Computed values

At the PBE level, LiSr(O2)3 (space group Pm-3) shows an E_form of -0.93 eV/atom.
At the r2SCAN+rVV10 level, the B1 lanthanum bismuthide (100) surface shows a surface energy σ of 0.64 J m-2.
According to PET-OMAD-S (machine-learned potential), ZrPtSi (space group No. 216) has a longitudinal wave velocity of the polycrystalline aggregate of 4.998 km/s, a polycrystalline transverse sound velocity of 2.511 km/s and a ΘD (elastic) of 316.0 K.
According to HSE06, of the electrons alone, at long wavelengths, delafossite copper indium oxide has a birefringence Δn of 0.171 and a n of 2.084.
According to r2SCAN+rVV10, Mg3Ga2Si3N8 (space group No. 81) has a cell volume per atom of 10.7 Å3/atom.
According to r2SCAN+U, NiRhF7 (space group No. 20) has a ρ_calc of 4.47 g/cc and a formation energy ΔEcp relative to the most competing phases of 22 meV per atom.
Experiment gives TaAl3 (I4/mmm) a volume of 15.75 Å³/atom (293 K, diffraction). At the PBE level, D022 tantalum trialuminide (space group No. 139) shows a cell volume per atom of 16.0 Å3/atom.
At the r2SCAN+rVV10 level, Cs3CoO3F (space group P21/m) shows a largest atomic magnetic moment of 2.73 μB, a magnetization of 0.00 T and a min(E_non-FM) − EFM of -374 meV per magnetic atom.
At the r2SCAN level, PbAc2MgO6 (space group No. 14) shows a cell volume per atom of 14.3 Å3/atom.
At the PET-OMAD-S (machine-learned potential) level, WTaC2 (space group No. 156) shows a cell volume per atom of 13.2 Å3/atom.
At the r2SCAN+rVV10 level, NaMnSe2 (space group No. 156) shows a total magnetic moment per atom of 1.00 μB per atom.
At the RPBE+D3+U level, a free-standing 2D crystal of zinc dichloride (space group No. 166) (1-layer) shows a cleavage energy of 0.18 J m-2.
At the HSE06 level, Pb2HgF6 (space group P-62c) shows a calculated energy gap of 3.85 eV.
At the PBE level, CeTa4B5 (space group No. 63) shows a ρ_calc of 11.83 g/cc, a formation energy ΔEcp relative to the most competing phases of 16 meV per atom, a cohesive energy (E_coh) of 7.54 eV/atom and a Fermi-level density of states of 0.47 per eV per atom.
At the r2SCAN level, NiMn3S6 (space group C2/m) shows a total magnetic moment per atom of 0.90 μB per atom.
According to HSE06, NaCuS (space group No. 194) has an E_form of -0.80 eV/atom.
At the PBE level, AgAl3 (space group No. 221) shows a N(E) within ~0.2 eV of EF of 0.347 states/eV per atom and a Fermi velocity averaged over the Fermi surface of 12.96 10⁵ m/s.
At the r2SCAN level, SrLaH5 (space group No. 123) shows an E_form of -0.64 eV/atom.
According to PBEsol, HfTiN2 (space group C2) has a length of lattice vector a of 5.357 Å, a cell length b of 9.277 Å and a c of 5.351 Å.
At the r2SCAN+rVV10 level, Na2CrSe2 (space group No. 71) shows a ρ_calc of 3.77 g/cc, a formation energy ΔEcp relative to the most competing phases of 115 meV per atom and a cohesive energy (E_coh) of 3.26 eV/atom.
According to r2SCAN, LuMg2TaN4 (space group No. 91) has a cell volume per atom of 11.2 Å3/atom.
According to HSEsol, a sheet of BiGe2SbS5 (+2.25% biaxial strain in its plane) has a calculated energy gap of 0.81 eV.
At the HSE06 level, ZnSnTe5 (space group No. 82) shows a calculated min. direct gap of 1.26 eV.
According to r2SCAN+rVV10, CsBaScBr6 (space group P21) has a calculated energy gap of 3.69 eV.